Q: What does rev-vdW-DF2 give for Ga2LiSn [Fm-3m, cubic] (keeping the LiAg2Sn lattice)?
A: The wavenumber of the lowest-lying optical phonon at the Brillouin zone centre (negative if imaginary) is 132.2 cm⁻¹.

Task: estimate the MACE-MPA-0 (machine-learned potential) result for TiSiC2 [P-4m2].
Answer: wavenumber of the lowest-lying optical phonon at the Brillouin zone centre (negative if imaginary) 119.0 cm⁻¹

Q: What does PBEsol give for Cu3Au-type Ir3V?
A: The wavenumber of the lowest-lying optical phonon at the Brillouin zone centre (negative if imaginary) is 123.6 cm⁻¹.

Q: What does PBE+D3(BJ) give for ZnSn3O4 [I4mm] (+1% uniaxial strain along [001])?
A: The wavenumber of the lowest-lying optical phonon at the Brillouin zone centre (negative if imaginary) is 80.11 cm⁻¹, the average ε∞ is 7.340 and the static refractive index n(0) averaged over directions is 2.709.

Task: estimate the CHGNet 0.3.0+D3(BJ) (machine-learned potential) result for AgBiS2 [R-3m, rhombohedral] (+2.4% [11-20] uniaxial strain).
Answer: wavenumber of the lowest-lying optical phonon at the Brillouin zone centre (negative if imaginary) -73.44 cm⁻¹

Task: estimate the GFN1-xTB (tight binding) result for CGe15 [Amm2, orthorhombic].
Answer: wavenumber of the lowest-lying optical phonon at the Brillouin zone centre (negative if imaginary) -117.7 cm⁻¹

Q: What does PET-OMAD-S (machine-learned potential) give for antiperovskite NSbSr3 [Pm-3m, cubic]?
A: The wavenumber of the lowest-lying optical phonon at the Brillouin zone centre (negative if imaginary) is 77.84 cm⁻¹, the lattice thermal conductivity at 300 K, averaged over x, y and z is 2.122 W/m-K and the average lattice thermal conductivity of the isotopically pure crystal at 300 K is 2.127 W/m-K.

Task: estimate the PET-OMAD-S (machine-learned potential) result for HfMoCO [P3m1].
Answer: wavenumber of the lowest-lying optical phonon at the Brillouin zone centre (negative if imaginary) 135.3 cm⁻¹

Task: estimate the vdW-DF2 result for F3In [Pm-3m, cubic].
Answer: wavenumber of the lowest-lying optical phonon at the Brillouin zone centre (negative if imaginary) 88.32 cm⁻¹

Q: What does vdW-DF-cx give for fluorite-type LuH2 [Fm-3m] (+2.25% biaxial strain in the (001) plane)?
A: The wavenumber of the lowest-lying optical phonon at the Brillouin zone centre (negative if imaginary) is 949.1 cm⁻¹.

Q: What does PBE give for Cs2Te [Fm-3m, cubic]?
A: The wavenumber of the lowest-lying optical phonon at the Brillouin zone centre (negative if imaginary) is 52.12 cm⁻¹, the average ε∞ is 3.521, the static refractive index n(0) averaged over directions is 1.876 and the refractive index difference ne − no is 0.000.

Task: estimate the PET-OMAD-S (machine-learned potential) result for CaSi2 [I41/amd, tetragonal].
Answer: wavenumber of the lowest-lying optical phonon at the Brillouin zone centre (negative if imaginary) 103.8 cm⁻¹

Task: estimate the PBEsol result for ScAlNAs [P3m1].
Answer: wavenumber of the lowest-lying optical phonon at the Brillouin zone centre (negative if imaginary) 134.6 cm⁻¹

Task: estimate the PBEsol result for fluoroperovskite CaCsF3 (pressure: 4 GPa).
Answer: wavenumber of the lowest-lying optical phonon at the Brillouin zone centre (negative if imaginary) 103.4 cm⁻¹, lattice thermal conductivity at 300 K, averaged over x, y and z 2.720 W/m-K and average lattice thermal conductivity of the isotopically pure crystal at 300 K 2.731 W/m-K

Q: What does PET-OMAD-S (machine-learned potential) give for A15 SiTa3?
A: The wavenumber of the lowest-lying optical phonon at the Brillouin zone centre (negative if imaginary) is 85.67 cm⁻¹.

Task: estimate the PET-OMAD-S (machine-learned potential) result for Ge3Na [Pm-3m, cubic].
Answer: wavenumber of the lowest-lying optical phonon at the Brillouin zone centre (negative if imaginary) -91.60 cm⁻¹

Q: What does PET-OMat-S (machine-learned potential) give for Al4GaN12P7 [P3m1, trigonal]?
A: The wavenumber of the lowest-lying optical phonon at the Brillouin zone centre (negative if imaginary) is -732.1 cm⁻¹.

Q: What does vdW-DF-cx give for graphite (C) [P63/mmc] (+3.38% shear strain between [1-100] and [11-20])?
A: The wavenumber of the lowest-lying optical phonon at the Brillouin zone centre (negative if imaginary) is 55.43 cm⁻¹.

Experimentally, unstrained BP (F-43m) has a thermal conductivity of 350 W/(m K) (300 K). Experimentally, unstrained BP (zincblende, F-43m) has a thermal conductivity of 4.6 W/(cm K), or 460 W/(m K).
Task: estimate the PET-OMAD-S (machine-learned potential) result for wurtzite BP [P63mc, hexagonal] (+2% isotropic strain within the (0001) plane).
Answer: wavenumber of the lowest-lying optical phonon at the Brillouin zone centre (negative if imaginary) 187.7 cm⁻¹, lattice thermal conductivity at 300 K, averaged over x, y and z 349.9 W/m-K, phonon thermal conductivity κph in the plane normal to c at 300 K 363.4 W/m-K, c-axis lattice thermal conductivity at 300 K 323.1 W/m-K and average lattice thermal conductivity of the isotopically pure crystal at 300 K 375.4 W/m-K

Task: estimate the MACE-MPA-0+D3(BJ) (machine-learned potential) result for B2PSb [R3m, rhombohedral] (+3% (0001) biaxial strain, out-of-plane dimension fixed).
Answer: wavenumber of the lowest-lying optical phonon at the Brillouin zone centre (negative if imaginary) 127.7 cm⁻¹

Task: estimate the PBEsol result for Cu2MoTi [P-6m2, hexagonal].
Answer: wavenumber of the lowest-lying optical phonon at the Brillouin zone centre (negative if imaginary) 77.43 cm⁻¹

Task: estimate the SevenNet-l3i5 (machine-learned potential) result for GeMgO2 [R-3m, rhombohedral].
Answer: wavenumber of the lowest-lying optical phonon at the Brillouin zone centre (negative if imaginary) -78.70 cm⁻¹

Measurements on NbN (cubic, Fm-3m) find a resistivity of 58 μΩ cm. Measurements on NbN (phase not stated) find a resistivity of 60 μΩ cm (300 K, prepared by powder nitridation) and an electron–phonon coupling constant of 0.95 (femtosecond pump-probe reflectivity).
Task: estimate the PBEsol result for delta′-NbN [P63/mmc].
Answer: wavenumber of the lowest-lying optical phonon at the Brillouin zone centre (negative if imaginary) 176.6 cm⁻¹, phonon-induced electrical resistivity parallel to the basal plane at 300 K 15.86 μΩ cm, c-axis resistivity due to electron-phonon scattering at 300 K 12.97 μΩ cm, electron-phonon coupling strength λ 0.187 and mean free path of electrons at 300 K 15.46 nm

Q: What does PET-OMat-S (machine-learned potential) give for ZrWC2 [P-6m2]?
A: The wavenumber of the lowest-lying optical phonon at the Brillouin zone centre (negative if imaginary) is 138.9 cm⁻¹.